Simulation summary

crystal; symmetry; case; method; remark; result; experiment
tetragonal InAlP₂; P-4m2, #115; -1.2% uniaxial strain along [100]; GFN1-xTB (tight binding); -; V/N 23.6 Å3/atom; -
NaCuTe; P4/nmm; -; PBEsol, harmonic; -; "softest optical mode frequency at q = 0 in GGA-PBEsol (negative if unstable) -27 cm⁻¹; highest zone-centre vibrational frequency in PBEsol neglecting LO–TO splitting 170 cm⁻¹; PBEsol frequency of the softest cell-doubling mode (negative values denote imaginary modes) -31 cm⁻¹; most negative phonon frequency (PBEsol, 0 if no imaginary modes) -31 cm⁻¹; highest phonon frequency calculated with PBEsol 187 cm⁻¹"; -
PbSb2O6-type SrSb₂O₆; P-31m, #162; -; PBE0@PBE; -; computed E_gap 5.46 eV; band gap = 5.0 eV (powder, optical)
orthorhombic Cs₂NaAlSb₂; Ibam, #72; -; DFT (r2SCAN); -; total magnetic moment per atom 0.00 μB per atom; -
tetragonal Cu₂MgBr₄; I-42m, #121; -; r2SCAN+rVV10; -; bulk modulus 27 GPa; -
orthorhombic U₃Pt₃Ga₈; Imm2, #44; -; DFT (r2SCAN); -; formation energy from the elements -0.65 eV atom⁻¹; -
TiNF; I41md; -; r2SCAN+D4; -; formation energy from the elements -2.40 eV atom⁻¹; -
trigonal KNaS₂O₃; P-3m1, #164; -; hybrid DFT (HSE06); -; total magnetic moment per atom 0.00 μB per atom; -
monoclinic NbP₂O₇; P2₁, #4; -; DFT (r2SCAN); -; "largest site-resolved magnetic moment 0.49 Bohr magnetons; net magnetization 0.08 T; energy change from FM to the most stable non-FM ordering 0.2 meV per magnetic atom"; -
cubic CaZrNi₄; F-43m, #216; -; DFT (r2SCAN); -; total magnetic moment per atom 0.00 μB per atom; -
hexagonal LiBaAs; P-6m2, #187; -; LDA (VWN); -; harmonic average of the effective mass of holes over crystal directions 0.134 mₑ; -
tetragonal InP; P4/nmm, #129; 2D sheet, 2 layers; MACE-MPA-0 (machine-learned potential); doubtful: it includes the strain energy of another functional's geometry; cleavage energy Ecl -0.24 J/m2; -
B2 ScRu; Pm-3m; -; DFT (LDA); -; "density of states within about 0.2 eV of the Fermi energy 0.862 states/eV per atom; average electron speed at the Fermi level 5.477 10⁵ m/s; intraband plasma frequency ωp (isotropic average) 7.718 eV; directionally averaged resistivity–mean free path product 6.091 10⁻¹⁶ Ω m²"; -
K2NiF4-type Ba₂PbO₄(001) surface; -; 19.9 Å film; DFT-PBEsol; -; valence band maximum below the vacuum level 4.02 eV; -
tetragonal CsVOF₃; P4mm, #99; kelvin: 600; PBEsol+DMFT on the frontier bands at 600 K, paramagnetic; -; "computed electronic gap of the paramagnetic phase from dynamical mean-field theory applied to the frontier bands 6.1 eV; persistent local magnetic moment along one axis in the paramagnetic state (frontier-band DMFT) 1 Bohr magnetons; single-axis instantaneous local moment (frontier-band DMFT) 1 Bohr magnetons"; -
orthorhombic Li₄SiO₄; Cmcm, #63; on the lattice of Li4GeO4; vdW-DF-cx; doubtful; harmonic average of the effective mass of holes over crystal directions 2.916 mₑ; -